Calculated properties

monoclinic PbCdCl4 in C2/m, monoclinic; r2SCAN+rVV10; hole density of states mass 3.0 m_e; effective density of valence states at 300 K 1.3e+20 per cm³; distance to the next valence band 0.50 eV
Ta2NbIr in Fm-3m; HSE12s; lowest optical phonon at the zone centre (negative if imaginary) 148.8 cm⁻¹
rhombohedral Ti2V11 in R-3m, rhombohedral; r2SCAN meta-GGA; nearest neighbours (V–V) 2.33 Å; nearest neighbours (Ti–V) 2.85 Å
berlinite (aluminum orthophosphate); r2SCAN meta-GGA; electronic permittivity 2.32; ionic permittivity 2.17; refractive index 1.52; birefringence 0.009; reflectance below the gap 0.043; electronic polarisability 5.67 Å³ per formula unit; vs experimental value: electronic permittivity = 2.35 (along c, optical value quoted from Weber's handbook), refractive index = 1.529 (berlinite, hexagonal, at 589 nm)
hexagonal Y5Sn3 in P63/mcm, hexagonal; DFT (PBEsol); net moment 0.00 μB/atom
tetragonal Ti5FeZn4 in P4/mmm, tetragonal; r2SCAN meta-GGA; states at the Fermi level 0.38 per eV per atom
Mg3Te2Se in Cc; derived from AMSET without the carriers' screening of phonons (r2SCAN's bands fitted to HSE06's, with spin-orbit coupling), and from the phonons' Boltzmann equation (r2SCAN+rVV10); peak figure of merit with electrons at 600 K for the lattice scaled from 300 K 0.072
tetragonal Nb32CN39 in I4/m, tetragonal, no spin; r2SCAN meta-GGA; volume 11.3 Å³/atom
hexagonal LaIr2Au3 in P6/mmm, hexagonal; r2SCAN meta-GGA; density 15.77 g/cm³; energy above competing phases 340 meV/atom; cohesive energy 4.90 eV/atom; states at Fermi level 0.81 per eV per atom
beta-trisilicon tetranitride, Ag replacing Si; r2SCAN with HSE06 band edges; emission width at 300 K (hole capture at charge -3) 0.58 eV
tetragonal SrPd2GaSi in P4/nmm, tetragonal, neutral vacant Si site, 40-atom cell, from the pure elements; r2SCAN+SOC (remark: doubtful: it includes the strain energy of another functional's geometry); defect formation energy 1.43 eV
trigonal ordered MgSe0.5Te0.5 in P3m1, trigonal; MACE-MPA-0+D3(BJ) (machine-learned potential); energy of formation -1.01 eV/atom
D019 WIr3 in P63/mmc, hexagonal, at 300 K; r2SCAN meta-GGA; frequency below which heat is carried (50%) 127 cm-1; frequency below which heat is carried (90%) 164 cm-1
Ag2CdSiS4 in I-42m; r2SCAN meta-GGA; band gap's slope at 300 K (by vibrations at a fixed lattice) -0.30 meV/K; band gap's zero point shift (by vibrations at a fixed lattice) -92 meV; band gap's shift at 300 K (by vibrations at a fixed lattice) -148 meV
hexagonal SrAgBi in P63mc, hexagonal, on the lattice of CaAgBi; GAM (remark: doubtful: it relaxed to a cell whose proportions differ from the given one's by over 8%); lowest optical phonon at the zone centre (negative if imaginary) 17.51 cm⁻¹
triclinic C17H15N3S2 in P-1, triclinic; r2SCAN+rVV10; electron density of states mass 5.6 m_e; effective density of conduction states at 300 K 3.3e+20 per cm³; distance to the next conduction band 0.02 eV; hole mass 32 m_e; hole density of states mass 15 m_e; effective density of valence states at 300 K 1.4e+21 per cm³
orthorhombic CuAgAuZn2 in Cmcm, orthorhombic; r2SCAN meta-GGA; states at the Fermi level 0.24 per eV per atom
trigonal LiPbVCl6 in P312, trigonal; HSE06 hybrid DFT; calculated least direct gap 2.86 eV; calculated band gap with spin-orbit coupling 2.81 eV
orthorhombic RuRhInSn in Pmmm, orthorhombic; r2SCAN meta-GGA; electrons per atom (filled shells, In 5p) 2.0; band centre from the Fermi level (filled shells, In 5p) -4.56 eV; electrons per atom (filled shells, Sn 5s) 1.2; band centre from the Fermi level (filled shells, Sn 5s) -8.94 eV; electrons per atom (filled shells, Sn 5p) 2.5; band centre from the Fermi level (filled shells, Sn 5p) -4.72 eV
Y3FeC4 in Immm; r2SCAN+SOC; orbital moments (spins along [0 0.05 1], Fe) 0.055 μB
tetragonal MgP2 in I4122, tetragonal; HSEsol; calculated band gap 1.95 eV
monoclinic Ba2AlGe2(1 0 0) surface in C2/m, monoclinic; r2SCAN meta-GGA; surface energy 0.23 J/m2
Ta2GaC MAX phase; r2SCAN meta-GGA; rms displacement along one axis at 0 K (Ta) 0.026 Å; rms displacement along one axis at 0 K (Ga) 0.043 Å; rms displacement along one axis at 0 K (C) 0.049 Å
K2H2Te in C2/c; DFT (PBEsol) (remark: doubtful); hole mass (harmonic mean over directions) 3.359 m_e
TaFeRuGa in F-43m; HSE06 hybrid DFT; calculated band gap 1.12 eV
orthorhombic ordered Ta0.1875Nb0.8125 in Amm2, orthorhombic; r2SCAN meta-GGA; plasma frequency 7.87 eV; rms Fermi velocity 5.59 ×10⁵ m/s; resistivity times mean free path 4.75 ×10⁻¹⁶ Ω m²; lowest plasma frequency 7.86 eV; highest plasma frequency 7.88 eV; resistivity times mean free path along best axis 4.74 ×10⁻¹⁶ Ω m²
cubic NaAc4Co3O12 in Im-3, cubic; r2SCAN+U; volume 12.2 Å³/atom
rhombohedral YScIn2O6 in R3, rhombohedral, hole carriers; HSE06+SOC; highest power factor over relaxation time (300 K) 35 ×10¹⁰ W/(m K² s); highest power factor over relaxation time (600 K) 39 ×10¹⁰ W/(m K² s); highest power factor over relaxation time (900 K) 39 ×10¹⁰ W/(m K² s)
antiperovskite Ti3AlN(111)/foordite SnNb2O6(100) contact; r2SCAN+rVV10 with HSE06 band edges (remark: this method failed a lab check: a barrier's change between two metals on one substrate); electron barrier 0.46 eV; hole barrier 2.03 eV
hexagonal Sr3Ca3As4P2 in P-62m, hexagonal, Sn replacing P, 1 in 6; HSE06 hybrid DFT; largest spin moment on one atom 0.183 μB
stannite copper cobalt tin selenide(1 1 0) surface, top layer Se, then 2 Cu, from the bulk band edges; r2SCAN meta-GGA; surface ionization energy 5.47 eV
orthorhombic thallous perchlorate in Pnma, orthorhombic; r2SCAN shifted to the HSE06 gap; onset of direct absorption at 1 per μm 6.49 eV; calculated onset above band gap 0.28 eV; onset of direct absorption at 10 per μm 6.69 eV; direct absorption at 589 nm 0.00 per μm; efficiency of an ideal solar cell 0.5 μm thick by direct absorption 0.0 %